Task: estimate the r2SCAN result for MnCo4Ni8 [C2/m].
Answer: volume 11 Å³/atom

Q: What does r2SCAN give for Nb$_{3}$Al [P4/mmm]?
A: The volume is 17 Å³/atom.

Q: What does PBEsol give for CdIr2Ge2 [I4/mmm]?
A: The volume is 17 Å³/atom.

Experimentally, C6Al2Cl10N2S4 (P-1) has a volume of 22.63 Å³/atom (293 K, diffraction).
Q: What does r2SCAN+D4 give for C$_{6}$Al$_{2}$Cl$_{10}$N$_{2}$S$_{4}$ [P$\bar{1}$]?
A: The volume is 22 Å³/atom.

Measurements on SiF4 (I-43m) find a volume of 15.83 Å³/atom (diffraction).
Q: What does r2SCAN+D3(BJ) give for SiF$_{4}$ [I$\bar{4}$3m] (remark: doubtful: two programs disagree under rVV10)?
A: The volume is 15 Å³/atom.

When MnNi (P4/mmm) is measured, the volume is 11.89 Å³/atom (diffraction).
Q: What does HSE06+D3 give for MnNi [P4/mmm] (remark: D3 may have made this false)?
A: The volume is 12 Å³/atom.

Task: estimate the rev-vdW-DF2 result for V$_{3}$Se$_{4}$Te$_{2}$ [P3m1].
Answer: volume 22 Å³/atom

Task: estimate the r2SCAN result for La$_{3}$Au$_{4}$Ge$_{4}$ [Immm].
Answer: volume 22 Å³/atom

Q: What does r2SCAN give for RbPtOsO$_{6}$ [Imma]?
A: The volume is 14 Å³/atom.

Task: estimate the HSE06 result for CaLiGa$_{3}$ [I$\bar{4}$m2] (-1.5% uniaxial strain along [100]).
Answer: volume 20 Å³/atom

Task: estimate the SCAN+rVV10 result for LuSnO [P4/nmm].
Answer: volume 19 Å³/atom

Task: estimate the r2SCAN result for Sr$_{2}$Pd$_{4}$AsP$_{3}$ [P$\bar{4}$m2].
Answer: volume 19 Å³/atom

Q: What does r2SCAN give for Sc2GaN3 [P-3m1]?
A: The volume is 11 Å³/atom.

Q: What does PET-OMat-S (machine-learned potential) give for Ga5P4Sb [R3m]?
A: The volume is 23 Å³/atom.

Q: What does PET-MAD-S 1.6 (machine-learned potential) give for ZnAl2SnN4 [Pm] (-1% biaxial strain in the (001) plane)?
A: The volume is 12 Å³/atom.

Task: estimate the r2SCAN result for AgAuIn$_{4}$ [P4/mmm].
Answer: volume 24 Å³/atom